{"formula": "RuTeTi", "sg": "#216", "xc": "DFT-r2SCAN", "r2SCAN gap without SOC [eV]": 1.02}
{"formula": "KZn4As2P", "sg": "P4/mmm", "xc": "DFT-r2SCAN", "r2SCAN gap without SOC [eV]": 0.23}
{"formula": "C₃₀H₂₄Cl₂N₈O₂", "sg": "#2", "xc": "DFT-r2SCAN", "r2SCAN gap without SOC [eV]": 2.82}
{"formula": "Cu₃LiSe₄Ti", "sg": "#215", "experiment": "band gap 1.86 eV (powder, diffuse reflectance)", "xc": "DFT-r2SCAN", "r2SCAN gap without SOC [eV]": 1.47}
{"formula": "KLuO₈S₂", "sg": "#148", "xc": "DFT-r2SCAN", "r2SCAN gap without SOC [eV]": 6.68}
{"formula": "C₆H₁₅N₃O₉", "sg": "#4", "xc": "DFT-r2SCAN", "r2SCAN gap without SOC [eV]": 3.96}
{"formula": "C₆H₈CdI₂N₄", "sg": "#15", "xc": "DFT-r2SCAN", "r2SCAN gap without SOC [eV]": 3.82}
{"formula": "GeO₆Rb₄Si", "sg": "#8", "xc": "DFT-r2SCAN", "r2SCAN gap without SOC [eV]": 4.09}